With DFT-PBE, we obtain for dolomite-type TmCr(BO$_3$)$_2$ (remark: 4f moments left out) a maximum local moment m$_{max}$ of 2.44 Bohr magnetons, a μ$_{0M}$ of 0.00 T and an E(lowest non-FM order) − E(FM) of -1 meV per magnetic atom.

Calculations on Sr$_2$Mg$_2$Mn$_2$Ge$_3$ [I4mm] with DFT-r2SCAN yield a maximum local moment m$_{max}$ of 4.06 Bohr magnetons, a μ$_{0M}$ of 0.00 T and an E(lowest non-FM order) − E(FM) of -259.7 meV per magnetic atom.

Calculations on RuIrF$_6$ [R-3] with DFT-r2SCAN yield a maximum local moment m$_{max}$ of 0.62 Bohr magnetons, a μ$_{0M}$ of 0.12 T and an E(lowest non-FM order) − E(FM) of 0.0 meV per magnetic atom.

Calculations on RbCr$_2$F$_6$ [C2/m] with r²SCAN+U (remark: the magnetic order is undecided) yield a maximum local moment m$_{max}$ of 3.10 Bohr magnetons, a μ$_{0M}$ of 0.33 T and an E(lowest non-FM order) − E(FM) of -4 meV per magnetic atom.

Calculations on AmRu$_2$P$_2$ [I4/mmm] with DFT-r2SCAN yield a maximum local moment m$_{max}$ of 6.46 Bohr magnetons, a μ$_{0M}$ of 0.93 T, a Fermi-level spin polarization magnitude of 36 % and an E(lowest non-FM order) − E(FM) of 11 meV per magnetic atom.

With r²SCAN+rVV10, we obtain for Sr$_3$Mn$_2$O$_5$(OH)$_2$ [C2] a maximum local moment m$_{max}$ of 3.07 Bohr magnetons, a μ$_{0M}$ of 0.00 T and an E(lowest non-FM order) − E(FM) of -54 meV per magnetic atom.

Calculations on Ti3Sb [Pm-3n] with DFT-r2SCAN yield a maximum local moment m$_{max}$ of 0.59 Bohr magnetons, a μ$_{0M}$ of 0.42 T, a Fermi-level spin polarization magnitude of 3 % and an E(lowest non-FM order) − E(FM) of 15 meV per magnetic atom.

Calculations on Fe$_3$Ni$_4$As$_4$ [P4mm] with DFT-r2SCAN yield a maximum local moment m$_{max}$ of 2.81 Bohr magnetons, a μ$_{0M}$ of 0.19 T, a Fermi-level spin polarization magnitude of 34 % and an E(lowest non-FM order) − E(FM) of -83 meV per magnetic atom.

With DFT-r2SCAN, we obtain for Co$_2$AlSi [Fm-3m] a maximum local moment m$_{max}$ of 0.74 Bohr magnetons, a μ$_{0M}$ of 0.33 T, a Fermi-level spin polarization magnitude of 56 % and an E(lowest non-FM order) − E(FM) of 59 meV per magnetic atom.

Calculations on Rb$_2$NiFeCl$_6$ [P4/mmm] with r²SCAN+U+rVV10 yield a maximum local moment m$_{max}$ of 3.55 Bohr magnetons, a μ$_{0M}$ of 0.00 T and an E(lowest non-FM order) − E(FM) of -103 meV per magnetic atom.

Calculations on BiNiO3 [R3c] with r²SCAN+U yield a maximum local moment m$_{max}$ of 1.33 Bohr magnetons and a Fermi-level spin polarization magnitude of 100 %. When BiNiO3 (P-1) is measured, the ordered moment is 1.76 μB (for Ni, 5 K, neutron powder diffraction).

Calculations on MnFeGe [P-3m1] with DFT-PBE yield a maximum local moment m$_{max}$ of 2.74 Bohr magnetons, a μ$_{0M}$ of 0.34 T, a Fermi-level spin polarization magnitude of 66 % and an E(lowest non-FM order) − E(FM) of -32 meV per magnetic atom.

With DFT-r2SCAN, we obtain for La$_3$EuO$_4$Se$_2$ [Pm] (remark: the magnetic order is undecided) a maximum local moment m$_{max}$ of 6.10 Bohr magnetons, a μ$_{0M}$ of 0.34 T, a Fermi-level spin polarization magnitude of 83 % and an E(lowest non-FM order) − E(FM) of 1 meV per magnetic atom.

With r²SCAN+rVV10, we obtain for Rb$_2$LiCuCl$_6$ [Fm-3m] a maximum local moment m$_{max}$ of 0.81 Bohr magnetons, a μ$_{0M}$ of 0.00 T and an E(lowest non-FM order) − E(FM) of -39 meV per magnetic atom.

Calculations on Eu$_2$Cu$_3$P$_4$ [P-4m2] with DFT-r2SCAN (remark: the magnetic order is undecided) yield a maximum local moment m$_{max}$ of 6.70 Bohr magnetons, a μ$_{0M}$ of 1.02 T, a Fermi-level spin polarization magnitude of 43 % and an E(lowest non-FM order) − E(FM) of 3 meV per magnetic atom.

Calculations on Os8In2P [P4/mmm] with DFT-r2SCAN yield a maximum local moment m$_{max}$ of 1.03 Bohr magnetons, a μ$_{0M}$ of 0.00 T, a Fermi-level spin polarization magnitude of 0.0 % and an E(lowest non-FM order) − E(FM) of -10 meV per magnetic atom.

With DFT-r2SCAN, we obtain for RbLiMnO$_2$ [Amm2] a maximum local moment m$_{max}$ of 3.66 Bohr magnetons, a μ$_{0M}$ of 0.00 T and an E(lowest non-FM order) − E(FM) of -152 meV per magnetic atom.

Calculations on Sr3Cr2W2O12 [Pn-3m] with r²SCAN+U yield a maximum local moment m$_{max}$ of 2.34 Bohr magnetons, a μ$_{0M}$ of 0.00 T and an E(lowest non-FM order) − E(FM) of -35 meV per magnetic atom.

With DFT-r2SCAN, we obtain for CsMn$_4$AsSe$_3$ [Amm2] a maximum local moment m$_{max}$ of 4.04 Bohr magnetons, a μ$_{0M}$ of 0.00 T and an E(lowest non-FM order) − E(FM) of -411 meV per magnetic atom.

Calculations on CsNiCl3 [Pm-3m] with r²SCAN+U+rVV10 yield a maximum local moment m$_{max}$ of 1.66 Bohr magnetons, a μ$_{0M}$ of 0.00 T and an E(lowest non-FM order) − E(FM) of -117 meV per magnetic atom. Experiment gives CsNiCl3 (hexagonal, P63/mmc) an ordered moment of 1 μB (for Ni, 1.6 K).

With r²SCAN+rVV10, we obtain for NaEuCl$_3$ [Cmcm] (remark: the magnetic order is undecided) a maximum local moment m$_{max}$ of 6.87 Bohr magnetons, a μ$_{0M}$ of 0.67 T and an E(lowest non-FM order) − E(FM) of 0.0 meV per magnetic atom.

With DFT-r2SCAN, we obtain for NaLi$_2$MnP$_2$ [I-42d] a maximum local moment m$_{max}$ of 3.78 Bohr magnetons, a μ$_{0M}$ of 0.43 T, a Fermi-level spin polarization magnitude of 100 % and an E(lowest non-FM order) − E(FM) of 65 meV per magnetic atom.

With DFT-r2SCAN, we obtain for Ag$_4$IrO$_4$ [I422] a maximum local moment m$_{max}$ of 0.77 Bohr magnetons, a μ$_{0M}$ of 0.00 T, a Fermi-level spin polarization magnitude of 0.0 % and an E(lowest non-FM order) − E(FM) of -112 meV per magnetic atom.

With r²SCAN+rVV10, we obtain for Ag$_3$CuF$_6$ [P2$_1$/c] a maximum local moment m$_{max}$ of 1.06 Bohr magnetons, a μ$_{0M}$ of 0.00 T and an E(lowest non-FM order) − E(FM) of -11 meV per magnetic atom.